Calculated properties

LDA run on C12H4F4Cl2O2 (space group P-1) finished: calculated lowest direct bandgap = 1.317 eV
PBEsol run on TiIn2MgO6 (space group R3) finished: calculated lowest direct bandgap = 2.717 eV
HSE06 run on chalcopyrite magnesium silicon phosphide (space group I-42d), +1% uniaxial strain along [100] finished: calculated lowest direct bandgap = 1.960 eV, hole eff. mass (directional harmonic avg.) = 0.353 mₑ, median of the optical transition energies = 5.616 eV, E_strain = 0.518 meV per atom, tension-positive uniaxial stress = 0.821 GPa; vs observed: unstrained MgSiP2 (I-42d): band gap = 2.2 eV